DFT results

TiRuIr2 (P4/mmm); r2SCAN+SOC; calculated band gap: 0.0 eV
RbAgNa2SeS (Imm2, no. 44), on the lattice of RbKNa2SeS; DFT (PBEsol); calculated band gap: 0.5 eV
MoTeSe (P-3m1); G0W0 with spin-orbit coupling; calculated band gap: 0.9 eV
Y4PdCu2Zn, (11-20) film, about 7 Å thick ({110} on the underlying cubic axes), with Au for the outermost Cu; DFT (PBEsol); calculated band gap: 0.0 eV
CdMg2ZnTe4 (Pmm2, no. 25); HSE06 hybrid DFT; calculated band gap: 2.4 eV
β-Ga2O3 (C2/m); evGW0; calculated band gap: 5.1 eV [measured: band gap 4.85 eV (beta, monoclinic)]
ScZr2Co, (100) film, about 9 Å thick (on the ordered crystal's own axes), with Fe for the outermost Co; r2SCAN meta-GGA; calculated band gap: 0.0 eV
LiTbSe2 (R-3m, no. 166); HSE06 hybrid DFT; calculated band gap: 2.1 eV
CuLi4 (I4/m, no. 87); DFT (PBEsol); calculated band gap: 0.0 eV
CsGa3(SeO3)2F6 (P63mc, no. 186); HSE06 hybrid DFT; calculated band gap: 7.0 eV
MgZn3S2Te2 (R3m), on the lattice of CdZn3S2Te2; r2SCAN meta-GGA; calculated band gap: 0.9 eV
Cs3NaRe6(CN)6S8 (Pmna, no. 53); HSE06 hybrid DFT; calculated band gap: 3.0 eV
Cs3NaAu2Sb2 (Pm, no. 6); PBEsol+D3; calculated band gap: 0.9 eV
VPt3Zn2 (P4/mmm, no. 123); PBEsol+DMFT; calculated band gap: 0.0 eV
CsRbK4Cl6 (C2/m, no. 12); r2SCAN meta-GGA; calculated band gap: 5.6 eV
C4H14F2CoN2O6 (P21/c, no. 14); r2SCAN meta-GGA; calculated band gap: 2.0 eV